formula & symmetry & system & theory & remark & result \\
\hline
KTa$_{x}$Nb$_{1-x}$O$_{3}$ (x = 0.5)/PbSnO$_{3}$, strained to KTa$_{0.5}$Nb$_{0.5}$O$_{3}$ (001) & - & - & a dielectric-dependent hybrid + spin-orbit coupling & this method failed a lab check: barrier for electrons & E$_{c}$(PbSnO$_{3}$) - E$_{c}$(KTa$_{0.5}$Nb$_{0.5}$O$_{3}$) 0.376 eV \\
orthorhombic yttrium scandium telluride (YSc$_{2}$Te) & Cmcm & - & r2SCAN+rVV10 & - & theoretical band gap E$_{g}$ 0.0 eV \\
tetragonal europium silicide (EuSi$_{2}$) & I4$_{1}$/amd & - & r2SCAN & - & number of electrons in occupied 5d states per Eu atom 1.9; occupied Eu 5d band center relative to the Fermi level -3.31 eV; number of electrons in occupied 4f states per Eu atom 6.8; occupied Eu 4f band center relative to the Fermi level -0.47 eV; number of electrons in occupied 3p states per Si atom 2.8; occupied Si 3p band center relative to the Fermi level -3.79 eV \\
orthorhombic magnesium zinc ruthenium oxide (Mg$_{31}$Zn$_{8}$RuO$_{40}$) & Cmmm & hydrogen interstitial & the study of a defect (r2SCAN, against HSE06's band edges) & - & E$_{form}$ (mid-gap Fermi level, growth conditions favoring the defect) 3.17 eV \\
Ag3CrO4Cl & P4/nmm & electrons & HSE06 + spin-orbit coupling & - & thermopower at 600 K for a doping level of 1e+18 cm⁻³ -714 μV K⁻¹; thermopower at 600 K for a doping level of 1e+19 cm⁻³ -516 μV K⁻¹; thermopower at 600 K for a doping level of 1e+20 cm⁻³ -320 μV K⁻¹; thermopower at 600 K for a doping level of 1e+21 cm⁻³ -140 μV K⁻¹ \\
CeSe2Br2 & C2/m & - & r2SCAN & - & band gap E$_{g}$ neglecting spin-orbit coupling (r2SCAN) 0.60 eV \\
BaCo2Sb2 & I4/mmm & - & PBEsol+SOC & - & electronic density of states near the Fermi level (within about 0.2 eV) 0.672 states/eV per atom; largest local magnetic moment (spin contribution) 0.836 Bohr magnetons; largest orbital moment magnitude on any atom 0.071 Bohr magnetons \\
tetragonal Na$_{2}$HgSiO$_{4}$ & I$\bar{4}$ & - & r2SCAN & - & ΔE$_{f}$ -2.0 eV atom⁻¹ \\
monoclinic K$_{2}$RuBr$_{4}$Cl$_{2}$ & C2/m & - & r2SCAN+rVV10 & - & m$_{e}$* 8.90 m₀ \\
tetragonal cesium rubidium lutetium hydride (Cs$_{2}$RbLuH$_{6}$) & I4/m & - & PBEsol ΔSCF, scaled to measurement & - & estimated lowest 4f→5d absorption energy of Ce³⁺ 2.01 eV \\
cubic MnZrF$_{6}$ & - & -1% biaxial strain in the (001) plane & r2SCAN & - & lowest q = 0 optical phonon frequency ν$_{opt}$ (minus sign if imaginary) -59.66 cm^-1 \\
tetragonal lithium magnesium gallium sulfide (LiMg$_{2}$GaS$_{4}$) & I$\bar{4}$2m & - & SG4 & doubtful: it includes the strain energy of another functional's geometry & ΔE$_{f}$ -1.1 eV atom⁻¹ \\
SrTeF6 & C2/m & - & r2SCAN & - & ∂E$_{g}$/∂p -230 meV/GPa; theoretical volume deformation potential of the band gap a$_{V}$ 5.24 eV; theoretical change in the smallest direct energy gap per unit volumetric strain 4.49 eV; bulk modulus 22.8 GPa \\
orthorhombic intermetallic Sc$_{4}$ZrAl & Cmmm & - & r2SCAN & - & unscreened plasma frequency 2.35 eV; square root of the mean-square Fermi velocity 2.14 ×10⁵ m/s; product of electrical resistivity ρ and carrier mean free path λ 20.5 ×10⁻¹⁶ Ω m²; minimum unscreened plasma frequency 2.02 eV; ω$_{p}$,max 2.68 eV; ρλ product along the best axis 16.4 ×10⁻¹⁶ Ω m² \\
FeNbO4 & C2/m & - & r2SCAN & - & mass per unit volume 4.62 g cm⁻³; energy above the lowest-energy combination of other phases -4 meV/atom; atomisation energy per atom 6.14 eV atom⁻¹ \\
BaYSi4N7 & P63mc & - & r2SCAN & - & C$_{11}$ 334 GPa; C$_{12}$ 109 GPa; C$_{13}$ 97.8 GPa; C$_{33}$ 364 GPa; C$_{44}$ 114 GPa \\